Crystal  Symmetry  Method  f-ion valence in the Hubbard-I approximation  Energy cost of promoting an electron from the occupied bands into the f states within Hubbard-I [eV]
rhombohedral Te₂TlTm  R3̄m  the Hubbard-I limit (on PBEsol, with multiplets scaled to measurement)  3  2.0